Compound  Symmetry  Method  Bulk modulus K [GPa]  measured
AsBaBrMg  P4/nmm, #129  hybrid DFT (HSE06)  33  -
O₄SnTi  I4₁md, #109  r2SCAN+rVV10  224  -
Au₂InPd  I4̄m2, #119  hybrid DFT (HSE06)  137  -
SrRh6SiP3  P-6m2  DFT (r2SCAN)  204  -
La₂O₇Zr₂  Fd3̄m, #227  revPBE+D3  160  bulk modulus = 171 GPa (pyrochlore, 298 K, value for fully dense material, ultrasonic pulse-echo)
Al₃Ca₃N₅  P1̄, #2  DFT (r2SCAN)  123  -
In₂Sc₃Te₆  C2/m, #12  r2SCAN+rVV10  36  -
RuRhAl2  Fm-3m  DFT (r2SCAN)  221  -
Bi₃PrSe₆  P2₁/m, #11  r2SCAN+rVV10  41  -
BS₂Tl  R3̄m, #166  DFT (r2SCAN)  22  -
ordered Ge₀.₅Si₀.₅As  P3m1, #156  r2SCAN+D4  35  -
C₆Si₅Sn  P1, #1  PET-OMat-S (machine-learned potential)  173  -
CuTiW  P4/nmm, #129  DFT-LDA  213  -
Cu₂Y₃Zn  P4/mmm, #123  DFT (r2SCAN)  72  -
InLi₂  Cmcm, #63  DFT (r2SCAN)  30  -
CsCl-type LaAg  Pm-3m  revPBE+D3  56  bulk modulus = 48.9 GPa (270 K, from measured elastic constants)